DFT results

melilite-type ZnCa2Ge2O7 / G₀W₀@r²SCAN / bandgap calculated with G0W0: 5.97 eV
NbHfCa2Se6 (space group P4/mmm, #123) / PBEsol / N(E) within ~0.2 eV of EF: 0.332 states/eV per atom
high-temperature clinoenstatite (MgSiO3) (space group C2/c), Ce on Mg's site, site 4e at 0 0.74 0.25, in the growth that favours it most / r²SCAN with HSE06 band edges (remark: further charges may be stable) / formation energy at the VBM for charge state +2: -4.37 eV / formation energy at the VBM for charge state +1: -2.38 eV / formation energy at the VBM for charge state 0: 3.85 eV
CuAg2SbSe4 (space group I-42m, #121) / r²SCAN + spin-orbit coupling (remark: The undoped crystal's own electrons and holes change the coefficient by 10 μV/K or more up to 10²⁰ per cm³ at 300 K, up to 10²¹ at 600 K and up to 10²¹ at 900 K, and the second set's often at heavier doping and lower temperature too. Those values hang on the overlap, and on giving electrons and holes the same relaxation time. r2SCAN can close a real gap) / 300 K conductivity-to-relaxation-time ratio (undoped): 18 ×10¹⁸ per Ω m s / 600 K conductivity-to-relaxation-time ratio (undoped): 22 ×10¹⁸ per Ω m s / 900 K conductivity-to-relaxation-time ratio (undoped): 27 ×10¹⁸ per Ω m s
Pb2NbO8Se2Cl (space group P2_1, #4) / r²SCAN / ΔE_hull: 0.0 meV atom⁻¹ / cohesive energy Ec: 4.51 eV per atom / density: 5.86 g/cm3 / formation energy per atom including spin-orbit coupling: -1.522 eV per atom [observed: Pb2NbO8Se2Cl (monoclinic): density 5.992 g/cm³ (calculated from X-ray cell)]
MnTi(SO4)3 (space group R3c) / r²SCAN+U / 11 component of the elastic stiffness tensor in Voigt notation: 77.1 GPa / 12 component of the elastic stiffness tensor in Voigt notation: 23.8 GPa / 13 component of the elastic stiffness tensor in Voigt notation: 68.9 GPa / 33 component of the elastic stiffness tensor in Voigt notation: 148 GPa / 44 component of the elastic stiffness tensor in Voigt notation: 57.9 GPa / 14 component of the elastic stiffness tensor in Voigt notation: -16.5 GPa
amorphous La0.35Al0.33Hf0.32O1.66 / r²SCAN+rVV10 (remark: a learned potential made the glass; this method failed its lab check; its conductivities tend to be low) / κAF(300 K): 0.760 W m-1 K-1 / α(300 K): 0.330 mm²/s
NbRh on an AlGaAs2(001) substrate / r²SCAN with HSE06 band edges (remark: this method failed its lab check) / n-type SBH: 0.88 eV / p-type SBH: 0.86 eV
Nb2TaS6 (space group C2/m, #12) / r²SCAN+rVV10 (remark: metallic, and in good metals electrons carry most of the heat) / Pugh's ductility index (B/G): 1.75 / compressional wave velocity: 3.95 km/s / vt: 2.25 km/s / average sound speed v_avg: 2.50 km/s / Debye characteristic temperature: 274 K / minimal lattice thermal conductivity (k_min): 0.64 W m-1 K-1
AlInZnTe2Se2 (space group P1, #1) / r²SCAN+rVV10 / bulk modulus B: 38 GPa
Nb2MnO6 (space group C2/m, #12) / r²SCAN / effective mass of electrons: 1.35 mₑ
anatase TiO2 (space group I4_1/amd, #141), holes / PBEsol on HSE06 bands (remark: The power factor isn't converged with the carriers' mesh of wavevectors) / m*_cond ∥ a at T = 300 K: 2.3 mₑ / conductivity effective mass along the c axis at 300 K: 1.2 mₑ
BaKAs (space group P6_3/mmc, #194) / r²SCAN+rVV10 / ΔE_hull: 0.0 meV atom⁻¹ / cohesive energy Ec: 3.09 eV per atom / density: 4.25 g/cm3
Cu2HgSnSeS3 (space group Cm), F on S's site, site 2a at 0.89 0 0.77 / r²SCAN with HSE06 band edges (remark: further charges may be stable) / (+/-) thermodynamic transition level above the valence band edge: 0.57 eV / (+/-) thermodynamic transition level below the conduction band edge: 0.05 eV
K2Mg(CO3)2 (space group R-3m) / r²SCAN / modulus of rigidity (G): 27.4 GPa / Young's modulus E: 71.9 GPa / Poisson ratio (ν): 0.31 / density: 2.80 g/cm3 / bulk modulus: 55.2 GPa / universal anisotropy index A^U: 5.2 [observed: density 2.671 g/cm³ (single crystal), bulk modulus 57 GPa (single crystal, synchrotron single-crystal XRD in a diamond-anvil cell)]
IrW3Ta4 (space group Pmmm, #47) / r²SCAN / volume-normalised absorption cross-section of a small spherical particle in water over 400–700 nm: 12 μm²/μm³ / volume-normalised absorption cross-section of a small spherical particle in water over 700–1350 nm: 3.6 μm²/μm³
HfMgN2 (space group I4_1/amd, #141) / HSE06 (remark: doubtful: it includes the strain energy of another functional's geometry) / formation energy per atom: -1.63 eV per atom
C13H16O3 (space group P21) / r²SCAN+rVV10 / average QTAIM atomic volume of C: 8.0 Å³ / average QTAIM atomic volume of H: 6.6 Å³ / average QTAIM atomic volume of O: 18.0 Å³
SrGa1.5Al2.5O7 (space group C2/c, #15), random substitutional alloy / r²SCAN / mixing enthalpy: 2.8 meV atom⁻¹ / regular-solution interaction parameter: 0.036 eV per shared site / density: 3.81 g/cm3 / V/V_Vegard − 1: 0.0 %
Ca9O2F14 (space group P-3, #147) / r²SCAN / in-plane electron effective mass m*ab: 0.62 mₑ / c-axis electron effective mass: 0.64 mₑ
EuPb2S3 (space group P-3m1, #164) / r²SCAN+rVV10 / real part of the dielectric function at 633 nm: 9.6 / imaginary dielectric function ε2(633 nm): 2.4
cubic GaAs(100)/cubic GaP(100), coincidence cell 2 / r²SCAN+rVV10 / valence band offset Ev(GaAs) − Ev(GaP): 0.46 eV
Sr2OIBr (space group C2/m, #12) / r²SCAN+rVV10 / Sr–O nearest-neighbor distance: 2.26 Å / Sr–Br nearest-neighbor distance: 3.01 Å / Sr–I nearest-neighbor distance: 3.36 Å
Sr2MgCrN4 (space group Pmmn), holes / r²SCAN + spin-orbit coupling (remark: The undoped crystal's own electrons and holes change the coefficient by 10 μV/K or more up to 10¹⁸ per cm³ at 900 K, and the second set's often at heavier doping and lower temperature too. Those values hang on the gap, and on giving electrons and holes the same relaxation time. r2SCAN usually makes a gap too narrow. HSE06 gives these bands a gap of 1.97 eV) / Seebeck coefficient (1e+18 cm⁻³ doping, 600 K): 731 uV/K / Seebeck coefficient (1e+19 cm⁻³ doping, 600 K): 533 uV/K / Seebeck coefficient (1e+20 cm⁻³ doping, 600 K): 338 uV/K / Seebeck coefficient (1e+21 cm⁻³ doping, 600 K): 166 uV/K